rhombohedral MgZnTi2O6 (space group R-3, No. 148) by r²SCAN -> energy above competing phases 4 meV/atom
T′-samarium cuprate by r²SCAN -> energy of formation -2.90 eV/atom
MnAuIn (space group F-43m) by r²SCAN (remark: the magnetic order is undecided) -> net moment 1.40 μB/atom
Mn4FePt5 (space group Pmmm) by r²SCAN -> largest atomic moment 4.02 μB, magnetisation 0.00 T, size of the spin polarisation at Fermi level 0.0 %, lead of parallel spins over the best other order -148 meV per magnetic atom
orthorhombic SrAgBi2O6 (space group Cmmm, No. 65), wavelength: 633, thickness: 200 by GGA-PBEsol -> least plasma energy over polarisations 1.93 eV, ratio of the second-greatest to the greatest of the three principal plasma energies 0.91, reflectance at 633 nm 19 %, plasmonic quality −ε1/ε2 at 633 nm 0.00, lightness L* 50, redness a* 2
tetragonal thallium(I) oxide (space group P4_2/mnm, No. 136) by rev-vdW-DF2 -> binding energy of chains 66 meV/Å
B2 ZrRu by DFT-LDA -> volume 16.6 Å³/atom; vs experiment: volume = 17.16 Å³/atom (diffraction)
MgAl2Te4 (space group R-3m) by vdW-DF3-opt2 -> calculated least direct gap 0.63 eV
Zn4AlP (space group F-43m) by DFT-LDA -> volume 51.5 Å³/atom
orthorhombic CaBiO2Cl (space group Cmcm, No. 63) by HSE06+D3 -> net moment 0.00 μB/atom
tetragonal Fe2Ga9 (space group I4/mmm, No. 139) by PBE, unrelaxed -> mean altermagnetic splitting in PBE 0.079 eV, largest altermagnetic splitting in PBE 0.49 eV, spin polarisation of a current along its best direction in PBE 14 %, largest site moment in PBE 1.74 μB
tetragonal Rb4ScCr2F12 (space group I4_1md, No. 109) by r2SCAN+U -> largest altermagnetic splitting 0.23 eV, mean altermagnetic splitting 0.088 eV, lead of the best altermagnetic order over the best other 5.7 meV per magnetic atom
monoclinic K4Hf3Se14 (space group C2/c, No. 15) by HSE -> calculated least direct gap 2.30 eV; vs experiment: band gap = 2.02 eV (optical)
hexagonal Pd6Si2B (space group P-62m, No. 189) by r²SCAN -> density 9.88 g/cm³, energy above competing phases 57 meV/atom, cohesive energy 4.95 eV/atom, states at Fermi level 0.33 per eV per atom
rhombohedral Sc3NiPt3 (space group R-3, No. 148) by r²SCAN -> volume 16.9 Å³/atom
tetragonal Al2BP3 (space group I-4m2, No. 119) by GGA-PBEsol -> lowest optical phonon at the zone centre (negative if imaginary) 118.2 cm⁻¹, mean lattice thermal conductivity at 300 K 44.15 W/(m K), lattice thermal conductivity across the c axis at 300 K 48.85 W/(m K), mean lattice thermal conductivity at 300 K with a single isotope of each element 44.46 W/(m K)
bcc vanadium, (001)-plane biaxial strain: -0.5% by GGA-PBEsol -> density 6.556 g/cm³, mean distance to the nearest neighbour 2.559 Å, shortest distance from V to its first shell of neighbours 2.559 Å, longest distance from V to its first shell of neighbours 2.559 Å, strain normal to the (001) plane 0.579 %; vs experiment: unstrained V (bcc, Im-3m): density = 6.11 g/cm³
CuI2Cl4 (space group Iba2) by r2SCAN+rVV10 -> volume 29.1 Å³/atom
hexagonal gallium(II) sulfide (space group P-6m2, No. 187), nanosheet, number of layers: 2 by PBE+D3(BJ) -> cleavage energy 0.30 J/m2
orthorhombic carbon (space group Fmmm, No. 69), nanosheet, number of layers: 3 by r2SCAN+rVV10 (remark: doubtful) -> cleavage energy 0.44 J/m2
rock-salt NaBr (space group Fm-3m) by HSEsol -> calculated band gap 5.30 eV; vs experiment: band gap = 7.5 eV (NaCl structure, approximate value)
cubic MgPd2Ag (space group Fm-3m, No. 225) by r²SCAN -> energy of formation -0.43 eV/atom
orthorhombic CuCrSnSe4 (space group Imma, No. 74) by r2SCAN+rVV10 -> largest atomic moment 2.91 μB, magnetisation 0.00 T, lead of parallel spins over the best other order -9 meV per magnetic atom
cubic LaAg2In (space group Fm-3m, No. 225) by r²SCAN -> density 8.35 g/cm³, energy above competing phases 16 meV/atom, cohesive energy 3.42 eV/atom, states at Fermi level 0.36 per eV per atom
tetragonal ScIn2P3S12 (space group I-4, No. 82) by r2SCAN, of the electrons alone, at long wavelengths -> birefringence 0.010, refractive index 2.321
hcp Re (space group P63/mmc), +2.4% biaxial strain in the (0001) plane by r²SCAN -> density of states within about 0.2 eV of the Fermi level 0.884 states/eV per atom, mean Fermi velocity 4.539 10⁵ m/s, energy relative to the unstrained cell 36.69 meV/atom, mean in-plane stress, positive in tension 15.72 GPa
trigonal LiCuMgTe2 (space group P3m1, No. 156) by GGA-PBE -> energy of formation -0.60 eV/atom
orthorhombic LiMg2In2 (space group Cmcm, No. 63), wavelength: 300, thickness: 10 by GGA-PBEsol -> yellowness b* 0.00, chroma C* 0.00, share of sunlight that a flat surface absorbs 19 %, transmittance of daylight through a film 10 nm thick 16 %, width of the hyperbolic range of photon energy 0.00 eV, contrast of the reflectance between polarisations at 300 nm 2 points
MoS2, doped with 10^19 cm⁻³ Nb, grown at 480 °C with anion share 0 by r2SCAN -> log10 of the holes per cm³ 18.46, acceptor level 0.0980 eV, supersaturation -0.115 eV
tetragonal NdSF (space group P4/nmm, No. 129) by GGA-PBE -> density 5.92 g/cm³, energy above competing phases -33 meV/atom; vs experiment: density = 6.06 g/cm³ (tetragonal PbFCl type, X-ray density)
trigonal ScCrS2 (space group P-3m1, No. 164) by r²SCAN -> largest atomic moment 3.70 μB, magnetisation 0.00 T, size of the spin polarisation at Fermi level 0.0 %, lead of parallel spins over the best other order -69 meV per magnetic atom
tetragonal CaFe2Se4 (space group I422, No. 97) by r2SCAN linear response -> magnon bandwidth by linear response 199 meV, Curie-Weiss temperature by linear response -1711 K, magnon speed by linear response 99.3 km/s, mean-field Néel temperature by linear response 1605 K